Simulation summary

Crystal	Symmetry	Case	Method	Calculated bandgap [eV]	experiment
C3H14F2N2O13S2U2	P21	-	r2SCAN+rVV10	2.64	-
rock-salt lithium chloride	-	-	r2SCAN0	9.11	band gap 9.4 eV (rock salt, mostly low-temperature values)
Ba3EuTi4O10	I4/mmm	-	HISS	0.00	-
Mg2 Se4 Sn1	Fd-3m	-	SCAN0	1.27	-
bismuth indate	Cmc21	-	HSE06	2.99	-
Ga3 Ge1 Pd2 Sc2	Cm	-	r2SCAN	0.00	-
Hg2Sn2TeSSe2	Cm	-	r2SCAN+rVV10	0.00	-
In1 O7 Sc1 Si2	Imma	-2% isotropic strain within the (001) plane	HSE12s	5.11	-
F19 Mn12 O5	P1	-	r2SCAN+U	0.00	-
Al2V3O6	C2/m	-	r2SCAN+U	2.20	-
Al1 W1	P4/nmm	-	r2SCAN	0.00	-
Ca2SF2	P-3m1	(11-20) surface, 9.7 Å film	HSE06	3.93	-
Co3 Mn3 Ni2	Immm	+3% isotropic strain within the (100) plane	HSE12s	0.00	-
Co1 Ta7	I4/mmm	-	HSE12	0.00	-
Na2Li2TcO4	C2/m	-	r2SCAN	1.68	-
I1 O6 Rb1 Rh1	P312	-	HSE06	1.84	-
Zn4SnGe3N8	P1	-	TM	1.37	-
Mg2 O3 Sr1	Immm	-	GW (G0W0@r2SCAN)	6.06	-
dittmarite-type NH4MnPO4·H2O	-	-	HSE06	4.94	-
Au3 Cu1 Sc4	P4/mmm	-0.75% isotropic strain within the (001) plane	PBEsol	0.00	-
TiNb4C4	C2/m	-	r2SCAN	0.00	-
rock-salt cadmium oxide	-	-0.8% isotropic strain within the (001) plane	HSE06	0.87	unstrained CdO (Fm-3m): optical gap 2.1 eV (mostly optical data, may exceed electronic gap)
Ag2 Al1 Ga1 Zr2	P-6m2	-	mBEEF	0.00	-
niobium oxynitride	P21/m	-	HSE06	2.44	NbON (P21/c): band gap 2.1 eV (film)